Calculated properties

boron phosphide (BP) (P6_3/mmc), two-dimensional (2D) nanosheet, 2 ML; LDA; cleavage energy: 0.2 J/m²
Heusler Rh2MnSn; r²SCAN; volume: 15 Å³ per atom [experiment: volume 15.20 Å³/atom (diffraction)]
tungsten phosphide (WP) (P-6m2); revTPSS; density of states within about 0.2 eV of the Fermi level: 0.374 states/eV per atom; mean Fermi velocity: 6.958 10⁵ m/s
AlB2-type VB2 (P6/mmm); PBEsol; volume: 8 Å³ per atom [experiment: volume 7.82 Å³/atom (diffraction)]
2H-TaS2 (P63/mmc), sheet, 1 layer; LDA; cleavage energy: 0.4 J/m²
Li3LaI6 (C2/m); r2SCAN+rVV10; volume: 35 Å³ per atom
Y3Ag3Ga8 (Immm); r²SCAN; density: 7.25 g/cm³; energy above competing phases: 1 meV/atom; cohesive energy: 3.63 eV/atom; states at Fermi level: 0.21 per eV per atom
A15 V3Ir; BLYP; density of states within about 0.2 eV of the Fermi level: 0.709 states/eV per atom
Ag3Co(CN)6 (P-31m); r²SCAN; static dielectric constant: 4
Sr2Mn3O8 (C2/m); PET-OMat, quasi-harmonic to first order (on a structure that the potential relaxed and DFT didn't); mean linear thermal expansion at 300 K by a learned potential: 8.3 10⁻⁶/K; mean linear thermal expansion from 300 to 1000 K by a learned potential: 10.0 10⁻⁶/K; mean Grüneisen parameter at 300 K by a learned potential: 1.10
Rb2Co2O5 (R-3m); r2SCAN+U; density: 3.97 g/cm³; energy above competing phases: 130 meV/atom
Sb2TeS2, two-dimensional (2D) nanosheet; LDA; ionization potential: 5.3 eV
Ba2BiNbO6 (P4/mmm), at 4.5 GPa; LAK; calculated band gap: 0.0 eV [experiment: Ba2BiNbO6 (double perovskite, R-3): band gap 2.8 eV (film, 300 K, UV-vis-NIR absorption)]
zinc-blende CdTe (F-43m), (110) surface, 4.6 Å film; PBE; surface ionization energy: 5.3 eV [experiment: surface ionisation energy 5.78 eV ((110) face)]
YScSe3 (Fddd); r2SCAN+rVV10; density: 4.65 g/cm³; energy above competing phases: 0 meV/atom; cohesive energy: 5.42 eV/atom
Tl2HgI4 (P2_1); r2SCAN+rVV10; volume: 40 Å³ per atom
sodium chloride (NaCl), external pressure of 2 GPa; r²SCAN; volume: 20 Å³ per atom [experiment: NaCl (Fm-3m) at ambient pressure: volume 22.43 Å³/atom (diffraction)]
BaFe4S5 (Imma); r2SCAN+rVV10; density: 4.12 g/cm³; energy above competing phases: 46 meV/atom; cohesive energy: 4.64 eV/atom
bismuth niobate (BiNbO4) (P2_1); HSE06; calculated least direct gap: 4.21 eV [experiment: BiNbO4 (P-1): optical gap 3.36 eV (at an unstated temperature, by diffuse reflectance, on a polycrystal)]
CoU2O6 (Immm); r2SCAN+U; density: 9.56 g/cm³
SrC2O5 (C2); HSE06; calculated least direct gap: 6.92 eV; density: 2.84 g/cm³; energy above competing phases: 98 meV/atom
ordered Zr0.5Ti0.5S3 (Pm); r2SCAN+rVV10; formation energy: -1.3 eV per atom
KBiS2 (R-3m); PBEsol (remark: without LO-TO splitting); highest zone-center phonon frequency: 251 cm⁻¹
ZnCSe3 (R-3c); PBEsol; formation energy: 0.3 eV per atom